Computed values

Within r²SCAN, BaAl2Si2 (space group I4/mmm) is found to have an interband ε2 (3 eV) of 26 and an interband ε2 (5 eV) of 8.4. Experiment gives CoPd (alloy, Fm-3m) an ordered moment of 0.35 μB (for Pd, neutron diffuse scattering). Experiment gives CoPd (phase not stated) an ordered moment of 1.97 μB (for Co, neutron diffraction). Within r²SCAN, CoPd (space group Cmmm) is found to have a site moments (Co) of 2.18 μB and a site moments (Pd) of 0.34 μB. Measurements on Zn(C2H3O2)2·2H2O (C2/c) find a volume of 9.86 Å³/atom (292 K, diffraction). Within r²SCAN+rVV10, Zn(C2H3O2)2·2H2O (space group C2/c) is found to have a volume of 8.6 Å³ per atom. CsRbAu2O4 (space group Amm2) (P = 2 GPa) was studied in SevenNet-0 (machine-learned potential), where its lowest optical phonon at the zone centre (negative if imaginary) equals 54.87 cm⁻¹. Within PET-OMAD-S (machine-learned potential), Si incorporated on the Ga sublattice (SiGa) (site 5 of 6) in Ga6AlSb7 (space group P1) (1/12 substitution) is found to have a substitution energy of 0.71 eV. Within r²SCAN, FeU2S5 (space group C2/c) (T = 600 K) is found to have a lattice thermal conductivity of 1.2 W/(m K), an isotopically pure lattice thermal conductivity of 1.2 W/(m K), a lattice thermal conductivity in 100 nm grains of 1.0 W/(m K), a lattice thermal diffusivity of 0.63 mm²/s, an isochoric heat capacity of 1.99 MJ/(m³ K) and a heat capacity weighted anharmonic linewidth percent of frequency of 5.9. Gd2In (space group P63/mmc) was studied in r²SCAN, where its log moment slope with log volume equals 0.03 and its hydrostatic bulk modulus equals 53.6 GPa. V3MnRu2 (space group P4/mmm) was studied in r²SCAN, where its states at the Fermi level equals 0.85 per eV per atom. Within LDA+U, MgTi2O4 spinel (space group Fd-3m) ((110) biaxial strain, ε_∥ = +3%, ε_⊥ = 0) is found to have a density of states within about 0.4 eV of the Fermi level of 0.599 states/eV per atom. Within Stillinger-Weber (force field), ZnCd4S2Se3 (space group R3m) (biaxial ε_∥ = -2%, (0001) plane) is found to have a lowest optical phonon at the zone centre (negative if imaginary) of 43.95 cm⁻¹. Within r²SCAN, an enargite-type copper selenophosphate(1 0 0) slab (top layer CuPSe2, then Cu2Se2) is found to have a work function of 5.52 eV. Within r²SCAN, Y3C2Bi (space group P63/mmc) is found to have a resistivity times mean free path along worst axis of 167 ×10⁻¹⁶ Ω m². MnV3S8 (space group P63mc) was studied in r²SCAN, where its magnetisation equals 0.32 T and its spin polarisation at Fermi level equals 99 %. The niobium 3d core state in rock-salt niobium monocarbide (space group Fm-3m) (reference: niobium, in space group 229) was studied in r²SCAN, where its binding energy from the Fermi level equals 204.14 eV, its binding energy shift equals 1.84 eV, its initial state part of the shift equals 1.74 eV and its screening part of the shift equals 0.10 eV. Within r²SCAN, La(H2PO2)3 (space group P-1) (at 300 K) is found to have a cubic forces at classical thermal displacements percent of harmonic of 16. Within r²SCAN, zinc oxysulfate (space group Cmcm) is found to have an energy above hull of 7 meV/atom, a cohesive energy of 4.13 eV/atom and a density of 3.88 g/cm³. NbTiMo4 (space group Cmm2) was studied in GGA-PBEsol, where its lowest optical phonon at the zone centre (negative if imaginary) equals 69.13 cm⁻¹. A (110) slab of TiTaMoIr (with a thickness of about 9 Å) was studied in SG4, where its calculated band gap equals 0.00 eV. Within r²SCAN, Ru-99 Mossbauer data on TaRuSi (space group P-62m) is found to have an isomer shift against Ru metal (Ru) of -0.18 mm/s, a quadrupole coupling (Ru) of -0.22 mm/s, a field gradient Vzz (Ru) of -2.81 ×10²¹ V/m² and a field gradient's asymmetry (Ru) of 0.29. Mo3Se2Te4 (space group P-6m2) was studied in vdW-DF2 (remark: doubtful: it includes the strain energy of another functional's geometry), where its formation energy equals -0.15 eV per atom. Within r²SCAN+rVV10+SOC, In substituting for Ge (site 4 of 8) in SnGe8C (space group Cm) (1 in 24) is found to have a density of states within about 0.4 eV of the Fermi level of 0.132 states/eV per atom. Fr2LiMn3F12 (space group R-3) was studied in HSE, where its calculated least direct gap equals 3.70 eV and its calculated band gap with spin-orbit coupling equals 3.62 eV. Within r²SCAN, CrMnP2 (space group Pmn21) (remark: metallic, and in good metals electrons carry most of the heat) is found to have a bulk over shear modulus of 0.90, a longitudinal sound speed of 5.95 km/s, a transverse sound speed of 3.98 km/s, a mean sound speed of 4.35 km/s, a Debye temperature of 538 K and a minimum lattice thermal conductivity of 1.3 W/(m K). tellurium replacing silicon at the interface between TiSi(101) and Si(001) (1.69·10¹⁴ at./cm²) was studied in HSE (remark: a nearly equal site gives another shift; a lone dopant may differ; an idealized interface; the same calculation in r2SCAN failed its lab check), where its segregation energy (from the interior of TiSi) equals -1.61 eV, its partition energy (inside TiSi less inside Si) equals 0.20 eV and its shift of the electron barrier (doped less clean) equals -0.04 eV.